ScTaV2O6 [R3, #146]
functional: r2SCAN+U
calculated band gap: 1.64 eV

TiNiGe [P-6m2, #187]
functional: HSE06
calculated band gap: 0.00 eV

Cd2GeSe4 [I-42m, #121], +0.8% isotropic strain within the (001) plane
functional: mTASK
calculated band gap: 2.85 eV

Ga5Sn2 [C2/m, #12]
functional: PBEsol
calculated band gap: 0.00 eV

ZrVRu2 [Fm-3m, #225]
functional: SCAN
calculated band gap: 0.00 eV

BaPd(IO3)4 [P1]
functional: B3LYP
calculated band gap: 4.08 eV
expt.: band gap 1.97 eV (UV-vis diffuse reflectance)

Sr3Mg4La [P4/mmm], on the lattice of Ba3Mg4La
functional: HSE06
calculated band gap: 0.00 eV

hexagonal antiperovskite Ba3SbN
functional: HSE06
calculated band gap: 1.48 eV